Simulation summary

- FeCo6 in R-3: DFT (r2SCAN) atomic volume 11 A^3/atom
- 4H-ZnS, -1.2% axial strain in the [11-20] direction: DFT (r2SCAN) atomic volume 19 A^3/atom; vs lab value: unstrained ZnS (4-layer polytype, P63mc): volume = 19.81 Å³/atom (diffraction)
- chalcopyrite-type BeSiP2: r2SCAN+rVV10 atomic volume 17 A^3/atom
- Ti5Cu3 in P4/mmm: DFT-PBEsol atomic volume 15 A^3/atom
- monoclinic C10H6Br2Cl4CuN2 in C2/c, monoclinic: r2SCAN+rVV10 atomic volume 15 A^3/atom
- monoclinic AgBO2 in Cc, monoclinic: DFT (r2SCAN) atomic volume 14 A^3/atom
- tetragonal Rh3Zn2Ga in P4/mmm, tetragonal: DFT (r2SCAN) atomic volume 13 A^3/atom
- dreyerite (BiVO4): PET-OMat-S (machine-learned potential) atomic volume 15 A^3/atom; vs lab value: volume = 14.63 Å³/atom (diffraction)
- monoclinic SrAl2O4 in P21, monoclinic, (100)-plane biaxial strain: -1%: rigid-ion Morse (force field) atomic volume 13 A^3/atom; vs lab value: unstrained SrAl2O4 (P21): volume = 13.71 Å³/atom (diffraction)
- Mg3MoO6 in R3: MS2 atomic volume 10 A^3/atom
- orthorhombic TiTa in Cmmm, orthorhombic: DFT-PBEsol atomic volume 17 A^3/atom
- Zr4C2NO in P2/m: DFT-PBEsol atomic volume 12 A^3/atom
- monoclinic CCl3F3Pb in C2/m, monoclinic: rVV10 atomic volume 23 A^3/atom
- orthorhombic Ge2Se3 in Cmcm, orthorhombic: r2SCAN+rVV10 atomic volume 28 A^3/atom
- monoclinic V5Ni2Rh5 in C2/m, monoclinic: DFT (r2SCAN) atomic volume 13 A^3/atom
- Hf4Fe2AsP in Pm: DFT (r2SCAN) atomic volume 17 A^3/atom